## orthorhombic Ta3O8 [Pmma, no. 51]
r2SCAN results
G-modulus: 79.3 GPa
Young's modulus of elasticity: 209 GPa
lateral contraction ratio ν: 0.32
density: 7.54 g/cm^3
hydrostatic bulk modulus: 189 GPa

## monoclinic K11Bi5O11 [Cm, no. 8]
r²SCAN+rVV10 results
volume per atom: 21.7 Å³ per atom

## cubic SrPtP [P213, no. 198]
r2SCAN results
real dielectric function ε1(633 nm): 5.3
imaginary part of the dielectric constant at a wavelength of 633 nm: 9.0

## YAgAu2 [Pmmn]
r2SCAN results
elastic stiffness C11: 146 GPa
elastic stiffness C12: 82.6 GPa
elastic stiffness C13: 86.4 GPa
elastic stiffness C22: 108 GPa
elastic stiffness C23: 90.9 GPa
elastic stiffness C33: 159 GPa

## Tl2AgICl6 [C2/m]
r²SCAN+rVV10 results
abs(CQ) for I: 2794 MHz
highest NQR transition frequency for I: 837 MHz

## GaS [R3m]
rev-vdW-DF2 results
barrier height for layer gliding: 1.22 meV/Å²
sliding energy barrier (higher value if there are two interlayer gaps): 1.22 meV/Å²

## Rb2CeSc2Se6 [C2/m]
HSE06 results
theoretical minimum direct energy gap: 2.03 eV
theoretical electronic band gap Eg with SOC included: 1.75 eV
theoretical smallest same-k valence-to-conduction gap with SOC: 1.83 eV

## monoclinic SnGe5 [P21/m, no. 11], (010) slab, H-passivated thin film, t = 8.2 Å
vdW-DF-cx results
surface ionisation energy: 4.46 eV

## Pt
rev-vdW-DF2 results
volume per atom: 15.4 Å³ per atom
expt.: volume = 15.09 Å³/atom (diffraction)

## tetragonal TiNi6In [P4/mmm, no. 123], lattice parameters set to VNi6In values
r2SCAN results
N(E) within ~0.2 eV of EF: 0.779 states/eV per atom

## cubic V12GaCoRh2 [Fm-3, no. 202]
r2SCAN results
density: 7.457 g/cm^3
average nearest-neighbor distance ⟨dNN⟩: 2.425 Å
a-axis length: 9.445 Å
mean nearest-neighbour (NN) distance of gallium for a coordination number of 12: 2.669 Å
mean nearest-neighbour (NN) distance of cobalt for a coordination number of 12: 2.608 Å

## orthorhombic TiRh2Pt5 [Pbam, no. 55]
r2SCAN results
g(EF): 0.90 per eV per atom